First-principles data

* LuFeSi (#62), spin polarisation off: r2SCAN formation energy -0.44 eV per atom
* LiBiO₂ (#13): r2SCAN, with polar phonons by Feynman's polaron mass of the holes' large polaron 2.239 mₑ
* NaBeP (#187): LAK density 2.02 g/cm³, energy above competing phases 24 meV/atom
* wurtzite CdS: LDA formation energy -0.68 eV per atom; vs experiment: formation enthalpy = -34.6 kcal/mol (291 K)
* K₃V₅O₁₄ (#157): r2SCAN+U density 3.02 g/cm³, energy above competing phases -12 meV/atom
* Pd₂In₃ (#164): MS2 density of states within about 0.2 eV of the Fermi level 0.275 states/eV per atom
* CuBrCl (#8): r2SCAN density 3.94 g/cm³, energy above competing phases 0 meV/atom, cohesive energy 2.77 eV/atom
* LaPdSb (F-43m): r2SCAN+rVV10 volume 26.2 Å³ per atom
* LaF₃ (#176): HSE06 calculated least direct gap 9.83 eV; vs experiment: LaF3 (P-3c1): optical gap = 10.1 eV (295 K, synchrotron VUV absorption edge)
* Zr₅HgBi₃ (#193): r2SCAN formation energy -0.47 eV per atom
* InAl₅N₆ (#156), shear strain of +1.8% between the [0001] and [11-20] directions: HSE06@PBE calculated band gap 2.62 eV
* alpha-Cr: PET-OMAD-S (machine-learned potential) longitudinal speed of sound in a polycrystal 6.903 km/s, transverse speed of sound in a polycrystal 3.456 km/s, elastic Debye temperature 517.4 K; vs experiment: longitudinal speed of sound = 6.608 km/s (polycrystal, 293 K), transverse speed of sound = 4005 m/s (293 K), Debye temperature = 630 K (calorimetric, low-temperature limit)